Compound & Symmetry & System & Theory & Remark & Result & experiment \\
\hline
lithium neptunium zirconium oxide (Li$_2$NpZrO$_6$) & R3, no. 146 & - & HSE & - & computed least direct gap 3.92 eV & - \\
ordered FrIn$_{0.5}$Ga$_{0.5}$I$_3$ & Fm$\bar{3}$m, no. 225 & - & HSE & - & computed least direct gap 1.32 eV; computed band gap with spin-orbit coupling 0.43 eV; computed least direct gap with spin-orbit coupling 1.27 eV & - \\
BaPbSi$_2$O$_6$ & Cmcm, no. 63 & - & HSE & - & computed least direct gap 5.61 eV; computed band gap with spin-orbit coupling 4.95 eV; computed least direct gap with spin-orbit coupling 5.24 eV & - \\
SiTeS$_4$ & P2$_1$/c, no. 14 & - & r2SCAN+rVV10 & - & computed least direct gap 2.21 eV & - \\
SnO (tin monoxide) & P2$_1$2$_1$2$_1$, no. 19 & - & HSE & - & computed least direct gap 1.25 eV; computed band gap with spin-orbit coupling 1.24 eV; computed least direct gap with spin-orbit coupling 1.24 eV & SnO (P4/nmm): smallest direct gap 2.27 eV, band gap 0.7 eV \\
hydrogen chloride phase III & - & - & HSE & - & computed least direct gap 7.26 eV & - \\
Bi$_3$AlSb$_2$O$_{11}$ & Pc, no. 7 & - & HSE & - & computed least direct gap 4.36 eV; computed band gap with spin-orbit coupling 3.88 eV; computed least direct gap with spin-orbit coupling 3.88 eV & - \\
Na2ZnCoF6 & P21/c & - & HSE & - & computed least direct gap 5.02 eV & - \\
Cu2ZnHfS4 & I-42m & - & HSE & - & computed least direct gap 2.40 eV; computed band gap with spin-orbit coupling 2.36 eV; computed least direct gap with spin-orbit coupling 2.36 eV & - \\
LiGd2MoO6 & C2/m & - & HSE & - & computed least direct gap 1.90 eV & - \\
Ge$_4$Se$_9$ & Pca2$_1$, no. 29 & - & HSE & - & computed least direct gap 2.28 eV; computed band gap with spin-orbit coupling 2.25 eV & - \\
zircon dysprosium vanadate & - & using the r²SCAN-relaxed structure & LC-ωPBE & 4f levels left out & computed least direct gap 9.96 eV & band gap 3.72 eV (powder, diffuse reflectance) \\